{"formula": "GdLu₇O₁₂", "sg": "I2₁2₁2₁, #24", "xc": "r²SCAN", "shear modulus G [GPa]": 72.1, "E [GPa]": 188, "Poisson's ratio (μ)": 0.30, "mass per unit volume [g/cm³]": 9.26, "incompressibility K [GPa]": 160, "A_U": 0.09}
{"formula": "NaLi₂Se₉", "sg": "Imm2, #44", "xc": "PBEsol", "Debye temperature from elastic wave velocities [K]": 199.1}
{"formula": "CdCN₂(011̄2) [R3̄m]/Zr₃GeO₈(001) [I4̄2m] interface", "xc": "r2SCAN+rVV10", "work of separation [J/m^2]": 0.941, "d_min (film–substrate) [Å]": 2.17, "interface dipole potential step ΔV [eV]": -0.985}
{"formula": "Mg3Ga2Cr12Se24", "sg": "I-4m2", "xc": "r²SCAN", "net magnetization [μ_B/atom]": 0.88}
{"formula": "Au4MoO4", "sg": "P-42m", "xc": "r²SCAN", "net magnetization [μ_B/atom]": 0.00}
{"formula": "Sr₂Au₄Sn₃Ge", "sg": "P4̄m2, #115", "xc": "r²SCAN", "unsigned quadrupole coupling constant (QCC) of Ge [MHz]": 32.5, "highest NQR transition frequency for Ge [MHz]": 5.41}
{"formula": "CaLa₂Co₄Ga₂", "sg": "C2/m, #12", "xc": "r²SCAN", "elastic constant C11 [GPa]": 115, "elastic constant C12 [GPa]": 35.8, "elastic constant C13 [GPa]": 41.3, "elastic constant C22 [GPa]": 144, "elastic constant C23 [GPa]": 58.1, "elastic constant C33 [GPa]": 142}
{"formula": "DyAuTl₂", "sg": "I4/mmm, #139", "xc": "r2SCAN with the coupling to phonons", "r2SCAN Sommerfeld coefficient [mJ/(mol K²)]": 7.00}
{"formula": "Cu3(PO4)2", "sg": "P-1", "xc": "r2SCAN+U", "mass per unit volume [g/cm³]": 4.48}
{"formula": "PdAg₄Au₄", "sg": "I4/mmm, #139", "xc": "r²SCAN", "formation energy [eV/atom]": -0.09}
{"formula": "NaOsCl₅", "sg": "C2/c, #15", "xc": "r2SCAN+rVV10", "mean Bader atomic volume of sodium [Å^3]": 9.8, "mean Bader atomic volume of osmium [Å^3]": 13.9, "mean Bader atomic volume of chlorine [Å^3]": 29.0}
{"formula": "C₉H₈CuN₄O₃", "sg": "P1̄, #2", "xc": "r2SCAN+rVV10", "energy above the convex hull [meV/atom]": 319, "cohesive energy E_c [eV/atom]": 4.94, "mass per unit volume [g/cm³]": 1.81}
{"formula": "ScSbSe₃", "sg": "P2₁/m, #11", "xc": "HSE06", "theoretical band gap of the monolayer [eV]": 1.29}
{"formula": "indium(III) formate", "sg": "P6₃, #173", "case": "F_O defect, Wyckoff position 6c at (0.02, 0.58, 0.76), chemical potentials set by the host's decomposition phases", "xc": "r2SCAN+rVV10 with HSE06 band edges", "charge-state +1 formation energy (E_F at the VB maximum) [eV]": -1.08, "charge-state 0 formation energy (E_F at the VB maximum) [eV]": 2.74, "charge-state -1 formation energy (E_F at the VB maximum) [eV]": 6.65}
{"formula": "C₁₅H₈Cl₂Fe₂O₇", "sg": "P1̄, #2", "xc": "r2SCAN+rVV10", "mean Bader atomic volume of iron [Å^3]": 9.0, "mean Bader atomic volume of hydrogen [Å^3]": 6.2, "mean Bader atomic volume of carbon [Å^3]": 9.4, "mean Bader atomic volume of oxygen [Å^3]": 19.2, "mean Bader atomic volume of chlorine [Å^3]": 28.3}
{"formula": "KBr₂Cl", "sg": "R3̄m, #166", "xc": "HSE06", "theoretical bandgap energy [eV]": 3.28}
{"formula": "Ag₂AlBS₄", "sg": "I4̄, #82", "case": "holes", "xc": "r2SCAN+SOC", "maximum PF/τ at room temperature [×10¹⁰ W/(m K² s)]": 19, "maximum PF/τ at 600 K [×10¹⁰ W/(m K² s)]": 44, "maximum PF/τ at 900 K [×10¹⁰ W/(m K² s)]": 53}
{"formula": "Ba₂Sc₂Te₅", "sg": "Cmc2₁, #36", "xc": "r²SCAN", "net magnetization [μ_B/atom]": 0.00}
{"formula": "AlTiS₃", "sg": "R3m, #160", "xc": "r2SCAN+rVV10", "mass per unit volume [g/cm³]": 3.13, "E_compound − E_competing phases [meV/atom]": 28, "cohesive energy E_c [eV/atom]": 5.01, "total density of states (TDOS) at E_F [per eV per atom]": 0.28}
{"formula": "a-Ti₂₉.₁Ta₃.₆O₆₇.₃", "xc": "r2SCAN with HSE06's shift", "remark": "a learned potential made the glass", "theoretical band gap energy by the Tauc method [eV]": 4.091, "refractive index n at λ = 633 nm": 2.397}
{"formula": "Au₃Sn₆BiSb₂", "sg": "C2/m, #12", "case": "uniaxially strained by +1.5% along [001]", "xc": "r²SCAN", "V/N [Å^3/atom]": 26.2}
{"formula": "GdAgGe", "sg": "P6̄2m, #189", "xc": "PBE+D3", "V/N [Å^3/atom]": 20.5, "observed": "volume 20.92 Å³/atom (diffraction)"}
{"formula": "YScPdZn", "sg": "Amm2, #38", "xc": "PET-OMat-S (machine-learned potential)", "lowest q = 0 optical phonon frequency ν_opt (minus sign if imaginary) [1/cm]": 95.19}
{"formula": "TiVW", "sg": "P3m1, #156", "xc": "r²SCAN", "modulus of the Ti atomic spin moment with SO coupling [μB]": 0.34, "modulus of the V atomic spin moment with SO coupling [μB]": 1.05, "modulus of the W atomic spin moment with SO coupling [μB]": 0.16}